What is the atomic electron affinity of Cl? It is 3.61 eV.

Ar has no positive atomic electron affinity: its atomic anion is unbound.